{"formula": "monoclinic B4N2AsP", "sg": "Pm, no. 6", "xc": "DFT-HSE06", "bulk modulus [GPa]": 225}
{"formula": "orthorhombic thallium(I) triiodide", "sg": "Pnma, no. 62", "xc": "r²SCAN+rVV10", "bulk modulus [GPa]": 16}
{"formula": "tetragonal ordered Mg2In2.5Al0.5", "sg": "P4/m, no. 83", "xc": "DFT-r2SCAN", "bulk modulus [GPa]": 48}
{"formula": "matlockite-type BaBrF", "sg": "P4/nmm", "xc": "r²SCAN+rVV10", "bulk modulus [GPa]": 45, "experiment": "bulk modulus = 42 GPa (powder, high-pressure X-ray diffraction)"}
{"formula": "monoclinic Zn3AgLa2", "sg": "Cm, no. 8", "xc": "SevenNet-l3i5 (machine-learned potential)", "bulk modulus [GPa]": 49}
{"formula": "rhombohedral In3ScSe6", "sg": "R3, no. 146", "xc": "DFT-r2SCAN", "bulk modulus [GPa]": 68}
{"formula": "hexagonal barium rhenium hydride", "sg": "P63/mmc, no. 194", "xc": "DFT-r2SCAN", "bulk modulus [GPa]": 34, "experiment": "bulk modulus = 23.9 GPa (powder, X-ray diffraction in a diamond anvil cell to 33 GPa)"}
{"formula": "tetragonal PtBa5Se4", "sg": "I4/mmm, no. 139", "xc": "r²SCAN+rVV10", "bulk modulus [GPa]": 41}
{"formula": "monoclinic HfTeO5", "sg": "C2/c, no. 15", "xc": "DFT-r2SCAN", "bulk modulus [GPa]": 211}
{"formula": "rhombohedral AlSc2Cu3O6", "sg": "R-3c, no. 167", "xc": "DFT-r2SCAN", "bulk modulus [GPa]": 159}
{"formula": "Sc4PN2", "sg": "Cmcm", "xc": "DFT-r2SCAN", "bulk modulus [GPa]": 144}
{"formula": "LiHf3Re2", "sg": "Fd-3m", "xc": "DFT-r2SCAN", "bulk modulus [GPa]": 156}
{"formula": "monoclinic AlLu3YbSiO9", "sg": "P21/c, no. 14", "xc": "DFT-r2SCAN", "bulk modulus [GPa]": 142}
{"formula": "trigonal ZnCuYAs2", "sg": "P3m1, no. 156", "xc": "DFT-r2SCAN", "bulk modulus [GPa]": 87}
{"formula": "trigonal Sn2V4CN", "sg": "P-3m1, no. 164", "xc": "DFT-r2SCAN", "bulk modulus [GPa]": 143}
{"formula": "rhombohedral Ca2SCl2", "sg": "R-3m, no. 166", "xc": "r²SCAN+D3(BJ)", "bulk modulus [GPa]": 25}